compound, symmetry, system, theory, result, observed
Al₂ScN₃, #119, -, r²SCAN, lowest optical phonon at the zone centre (negative if imaginary) 213.5 cm⁻¹, -
B2 ScRu, Pm-3m, +1% biaxial strain in the (001) plane, r²SCAN, lowest optical phonon at the zone centre (negative if imaginary) 207.8 cm⁻¹, -
MgGeN2, P3m1, -, PBEsol, lowest optical phonon at the zone centre (negative if imaginary) 154.9 cm⁻¹, -
Li2MoO4, Fd-3m, -, PET-OMAD-S (machine-learned potential), lowest optical phonon at the zone centre (negative if imaginary) 178.3 cm⁻¹; mean lattice thermal conductivity at 300 K 1.832 W/(m K); mean lattice thermal conductivity at 300 K with a single isotope of each element 1.877 W/(m K), -
Ge₃Hf₃N₈, #146, -, PET-OMat-S (machine-learned potential), lowest optical phonon at the zone centre (negative if imaginary) 67.03 cm⁻¹, -
antiperovskite InSc₃C, -, -, PET-OMat-S (machine-learned potential), lowest optical phonon at the zone centre (negative if imaginary) 132.8 cm⁻¹, -
MoNbTaP₃, #174, -, PBEsol, lowest optical phonon at the zone centre (negative if imaginary) 169.7 cm⁻¹; resistivity from phonons at 300 K (in the basal plane) 19.65 μΩ cm; resistivity from phonons at 300 K (along c) 14.58 μΩ cm; electrons' mean free path at 300 K 9.146 nm, -
B3 ZnO, -, "(001) biaxial strain, ε = +1.2%", PBEsol, lowest optical phonon at the zone centre (negative if imaginary) 371.0 cm⁻¹; mean lattice thermal conductivity at 300 K 52.34 W/(m K); lattice thermal conductivity across the c axis at 300 K 51.94 W/(m K); lattice thermal conductivity along the c axis at 300 K 53.13 W/(m K); mean lattice thermal conductivity at 300 K with a single isotope of each element 58.46 W/(m K), "unstrained ZnO (P63mc): thermal conductivity = 55 W/(m K) (along c, 295 K, time-domain thermoreflectance); unstrained ZnO (wurtzite, P63mc): thermal conductivity = 0.54 W/(cm K) (300 K), thermal conductivity = 60 W/(m K) (in the basal plane)"
Rb₂SiF₆, #225, -, PBEsol, lowest optical phonon at the zone centre (negative if imaginary) 65.62 cm⁻¹, -
Ag₂TaTi, #187, -, PBEsol, lowest optical phonon at the zone centre (negative if imaginary) 61.40 cm⁻¹, -
fluorite-type NbH₂, -, "uniaxial ε_[001] = +2.4%, ε_⊥ = 0", r²SCAN, lowest optical phonon at the zone centre (negative if imaginary) 1012 cm⁻¹; resistivity from phonons at 300 K (in the basal plane) 15.48 μΩ cm; resistivity from phonons at 300 K (along c) 13.61 μΩ cm; electron-phonon coupling constant λ 0.480; electrons' mean free path at 300 K 6.020 nm, -
B1 BaS, -, "(001) biaxial strain, ε = +1.6%", PBEsol, lowest optical phonon at the zone centre (negative if imaginary) 127.1 cm⁻¹; mean lattice thermal conductivity at 300 K 5.207 W/(m K); lattice thermal conductivity across the c axis at 300 K 4.775 W/(m K); lattice thermal conductivity along the c axis at 300 K 6.073 W/(m K); mean lattice thermal conductivity at 300 K with a single isotope of each element 5.229 W/(m K), -
MoWTe₄, -, ultrathin sheet, PBE, lowest optical phonon at the zone centre (negative if imaginary) 71.35 cm⁻¹, -
ZnSiN2, R3m, -, SevenNet-l3i5+D3(BJ) (machine-learned potential), lowest optical phonon at the zone centre (negative if imaginary) 166.2 cm⁻¹, -
Mo₂Ti, #139, -, r²SCAN, lowest optical phonon at the zone centre (negative if imaginary) 221.8 cm⁻¹; resistivity from phonons at 300 K (in the basal plane) 7.910 μΩ cm; resistivity from phonons at 300 K (along c) 18.73 μΩ cm; electron-phonon coupling constant λ 0.349; electrons' mean free path at 300 K 8.690 nm, -
WC-type NbN, #187, "(112̄0) biaxial strain, ε = +2%", PBEsol, lowest optical phonon at the zone centre (negative if imaginary) 493.6 cm⁻¹, -
O3-CoLiO₂, -, "(0001) biaxial strain, ε = -1.5%", RPBE, lowest optical phonon at the zone centre (negative if imaginary) 256.5 cm⁻¹, -
PbAg₂, #225, -, EAM (force field), lowest optical phonon at the zone centre (negative if imaginary) 84.00 cm⁻¹, -
NaMgGe, P4/nmm, -, PET-OMat-S (machine-learned potential), lowest optical phonon at the zone centre (negative if imaginary) 104.7 cm⁻¹, -
cooperite (PtS), -, "(001) biaxial strain, ε = -0.75%", PBEsol, lowest optical phonon at the zone centre (negative if imaginary) 107.6 cm⁻¹, -
PtRb₂Si₂, #164, -, PBE, lowest optical phonon at the zone centre (negative if imaginary) 13.29 cm⁻¹, -
Si₈C₇Ge, #6, -, PET-OMat-S (machine-learned potential), lowest optical phonon at the zone centre (negative if imaginary) 118.0 cm⁻¹, -
PtZn, #187, -, r²SCAN, lowest optical phonon at the zone centre (negative if imaginary) 121.6 cm⁻¹; resistivity from phonons at 300 K (in the basal plane) 6.802 μΩ cm; resistivity from phonons at 300 K (along c) 4.528 μΩ cm; electron-phonon coupling constant λ 0.330; electrons' mean free path at 300 K 15.13 nm, -
MoSnS₄, #187, "(0001) biaxial strain, ε = +1%", PBE+D3(BJ), lowest optical phonon at the zone centre (negative if imaginary) 27.18 cm⁻¹, -
NaIn2, Fd-3m, -, revPBE+D3(BJ), lowest optical phonon at the zone centre (negative if imaginary) 12.87 cm⁻¹, -
Mg₂SrN₂, #164, -, PBEsol, lowest optical phonon at the zone centre (negative if imaginary) 136.5 cm⁻¹; mean lattice thermal conductivity at 300 K 9.656 W/(m K); lattice thermal conductivity across the c axis at 300 K 10.90 W/(m K); lattice thermal conductivity along the c axis at 300 K 7.158 W/(m K); mean lattice thermal conductivity at 300 K with a single isotope of each element 9.800 W/(m K), -
Al₂GaAs₃, #119, -, PBEsol, lowest optical phonon at the zone centre (negative if imaginary) 77.02 cm⁻¹; mean lattice thermal conductivity at 300 K 35.56 W/(m K); lattice thermal conductivity across the c axis at 300 K 39.46 W/(m K); mean lattice thermal conductivity at 300 K with a single isotope of each element 35.87 W/(m K), -
HfTi₂C₂N, #107, -, PBEsol, lowest optical phonon at the zone centre (negative if imaginary) 181.9 cm⁻¹; resistivity from phonons at 300 K (in the basal plane) 21.49 μΩ cm; resistivity from phonons at 300 K (along c) 16.19 μΩ cm; electron-phonon coupling constant λ 0.454; electrons' mean free path at 300 K 7.218 nm, -
Ga₃AlN₄, #156, under uniaxial strain of -1.5% in the [112̄0] direction, PBEsol, lowest optical phonon at the zone centre (negative if imaginary) 104.7 cm⁻¹, -
AlNiIrTa, #99, -, r²SCAN, lowest optical phonon at the zone centre (negative if imaginary) 126.8 cm⁻¹, -
B2 CuPd, #221, +2.4% biaxial (001) strain at constant perpendicular cell length, PBEsol, lowest optical phonon at the zone centre (negative if imaginary) 196.5 cm⁻¹; resistivity from phonons at 300 K (in the basal plane) 5.114 μΩ cm; resistivity from phonons at 300 K (along c) 5.016 μΩ cm; electron-phonon coupling constant λ 0.119; electrons' mean free path at 300 K 25.86 nm, "unstrained CuPd (Pm-3m): resistivity = 5.48 μΩ cm (polycrystal, 295 K, resistometry)"
InGa2Sb3, I-4m2, -, PBE, lowest optical phonon at the zone centre (negative if imaginary) 42.41 cm⁻¹, -